1. monoclinic Ga2S3: r²SCAN B(0 K) 35 GPa, B(300 K) 34 GPa, isobaric heat capacity at 300 K 111.0 J/(mol K), gravimetric heat capacity (T = 300 K) 0.472 kJ/(kg K) [experiment: bulk modulus = 47 GPa (powder, high-pressure X-ray diffraction), heat capacity = 112.6 J/(mol K) (monoclinic ordered metal-deficient zinc blende, powder, 298 K, Tian-Calvet and relaxation calorimetry)]
2. Cd2Si2AsP3 (space group C2, no. 5): r²SCAN B(0 K) 78 GPa, B(300 K) 77 GPa, isobaric heat capacity at 300 K 173.6 J/(mol K), gravimetric heat capacity (T = 300 K) 0.387 kJ/(kg K)
3. cadmium beryllium sulfide (Cd3BeS4) (space group I-42m, no. 121): r²SCAN B(0 K) 67 GPa, B(300 K) 66 GPa, isobaric heat capacity at 300 K 178.4 J/(mol K), gravimetric heat capacity (T = 300 K) 0.375 kJ/(kg K)